Computed values

When the β-Al1.5Ga0.5O3/β-Al0.5Ga1.5O3 heterojunction on β-Al1.5Ga0.5O3(001) is calculated with a dielectric-dependent hybrid + spin-orbit coupling, the conduction band discontinuity ΔEc (positive if higher in the second layer) is -1.05 eV, the computed energy gap of the first layer is 7.04 eV and the computed energy gap of the second layer is 5.74 eV.
When Mg4CuGa5 in I4 is calculated with DFT (r2SCAN), the incompressibility is 54 GPa.
We ran r2SCAN with HSE06 band edges on a Zn-on-Rh antisite (Zn_Rh) in ZnRhF5 in C2/c (remark: further charges may be stable) and found that its ZPL (e⁻ capture at q = 0) is 2.12 eV, its relaxation energy for electron capture in charge state 0 is 0.82 eV, its average phonon energy for electron capture in charge state 0 is 65 meV, its lower bound on the Huang–Rhys factor S for electron capture in charge state 0 is 12.6, its configuration-coordinate crossing-point barrier for electron capture by the 0 charge state is 0.51 eV and its vertical emission energy for radiative electron capture by the 0 state is 1.30 eV.
We ran DFT-PBEsol on BaHgSe2 in Amm2 (+2% uniaxial strain along [100], other dimensions held) and found that its strain energy is 2.397 meV atom⁻¹ and its axial stress under uniaxial loading (tensile positive) is 1.250 GPa.
We ran hybrid DFT (HSE06) on SrCo3Pd4O12 in Im-3 and found that its magnitude of the largest Co magnetic moment within atomic spheres is 2.24 μB.
We ran r2SCAN with HSE06 band edges on a Sr-for-Ag substitution (Sr_Ag) in AgBi4F13 in I-4 (remark: further charges may be stable) and found that its N_unpaired (q = +1) is 0.00 and its N_unpaired (q = 0) is 1.
When A15 Nb3Pt in Pm-3n is calculated with DFT-PBEsol, the volume per atom is 16.8 Å3/atom. In experiments on Nb3Pt (Pm-3n), the volume is 17.13 Å³/atom (diffraction).
We ran hybrid DFT (HSE06) on the ScSe (11-20) surface in P-6m2 (12.6 Å film) and found that its computed bandgap energy is 0.00 eV.
We ran r2SCAN+rVV10 on Ca2SnBi in P4/mmm and found that its (ρλ)_max (worst transport axis) is 49.7 ×10⁻¹⁶ Ω m².
We ran DFT (r2SCAN) on antifluorite Rh2P and found that its electrical resistivity at 300 K is 3.9 μΩ·cm.
When Mg8Hg3SnTe12 in Cm is calculated with HSEsol, the volume per atom is 33.8 Å3/atom.
We ran DFT (r2SCAN) on CsTlF2 in C2/m and found that its effective mass of holes in the b direction is 0.88 m0, its effective mass of holes in a direction inclined at 10° to [10−1] is 2.4 m0 and its hole effective mass mh* at 29° from the (001) normal is 9.7 m0.